* Co7O12 (R3): r2SCAN+rVV10 largest atomic moment 0.43 μB, magnetisation 0.21 T, lead of parallel spins over the best other order 12 meV per magnetic atom
* Ag2PtCl6 (Fm-3m): GGA-PBEsol lowest optical phonon at the zone centre (negative if imaginary) -136.1 cm⁻¹, birefringence (extraordinary less ordinary index) 0.000
* LiMnS2 (Pnnm): r²SCAN theoretical least direct gap 1.31 eV
* half-Heusler ScAuSn (F-43m), P = 0.5 GPa: GGA-PBEsol lowest optical phonon at the zone centre (negative if imaginary) 154.5 cm⁻¹, mean lattice thermal conductivity at 300 K 11.59 W/(m K), mean lattice thermal conductivity at 300 K with a single isotope of each element 11.71 W/(m K); vs expt.: ScAuSn (F-43m) at ambient pressure: thermal conductivity = 11 W/(m K) (polycrystal, 295 K, less the electrons' part, flash diffusivity with Dulong-Petit heat capacity)
* W3CoB3 (Cmcm): GGA-PBE volume 10.4 Å³/atom; vs expt.: volume = 10.24 Å³/atom (diffraction)
* MnFePtNi9 (P4mm): GGA-PBEsol density of states within about 0.4 eV of the Fermi level 1.159 states/eV per atom, spin polarisation near the Fermi level -38.65 %, largest spin moment on one atom 3.259 μB
* CePt4Al4 (I4/mmm): r²SCAN theoretical band gap 0.00 eV
* K3TcO2(CN)4 (P-1): r2SCAN+rVV10 net magnetic moment 0.00 μB/atom
* Cu3AlIn2O6 (C2/m): GGA-PBEsol formation energy -1.48 eV/atom
* Li2Mn2GaTe5 (C2/m): r²SCAN net magnetic moment 0.00 μB/atom
* K2MnPdI6 (P21/c): r2SCAN+rVV10 formation energy -0.94 eV/atom
* SmAgSe2 (P-421m), H at an interstitial site: the study of a defect (r2SCAN+rVV10, against HSE06's band edges) defect's formation energy in mid-gap, under the growth that favours it 1.68 eV
* Sc5Ru3 (P63/mcm): r2SCAN+rVV10, from the Fermi surface mean plasma frequency 2.62 eV
* AlPO4-34: r²SCAN density 1.48 g/cm³, energy above competing phases 22 meV/atom, cohesive energy 5.90 eV/atom; vs expt.: AlPO4 (berlinite, P3121): density = 2.57 g/cm³
* L12 FePt3 (Pm-3m): r²SCAN density 18.17 g/cm³; vs expt.: density = 18.41 g/cm³ (isoferroplatinum, calculated from X-ray cell)
* Ba3B2S6 (R-3c): an independent-particle absorption spectrum (r2SCAN+rVV10, shifted to HSE06's gap) birefringence at 589 nm 0.331, refractive index at 589 nm 2.19, theoretical height of the onset of absorption above the band gap 0.18 eV
* Mg5CdPb3 (P3m1): r²SCAN formation energy -0.12 eV/atom
* TbOBr (R-3m), temperature: 300: Boltzmann equation in r2SCAN+rVV10 mean lattice thermal conductivity at 300 K by the Boltzmann equation in r2SCAN 12.26 W/(m K), lattice thermal conductivity in its worst direction at 300 K by the Boltzmann equation in r2SCAN 1.82 W/(m K), ratio of the lattice thermal conductivity in r2SCAN with dispersion forces at 300 K in the best direction to that in the worst 9.6, mean width of the phonons, as a share of their frequency, in r2SCAN with dispersion forces at 300 K 0.9 %, share of the lattice thermal conductivity that is tunnelling between modes at 300 K by the Boltzmann equation in r2SCAN 1 %
* SmCo2N2 (I4/mmm): GGA-PBEsol (remark: 4f moments left out) net magnetic moment 0.00 μB/atom
* ordered ZnS0.5Te0.5 (P3m1), +1% (0001) biaxial strain: GGA-PBEsol transverse speed of sound in a polycrystal 2.274 km/s, elastic Debye temperature 263.1 K
* Sm2MnFeO6 (P21/c): r²SCAN (remark: 4f moments left out) net magnetic moment 0.00 μB/atom
* Li2Fe2MoO5 (P-1), transition: Curie: PBE+U linear response Curie-Weiss temperature by linear response -169 K
* alpha-SrCN2: r²SCAN volume 16.7 Å³/atom; vs expt.: SrCN2 (R-3m): volume = 17.12 Å³/atom (293 K, diffraction)
* ordered GaSe0.5S0.5 (P-3m1), atomically thin sheet, 2 monolayers: PBEsol+D3(BJ) cleavage energy 0.50 J/m2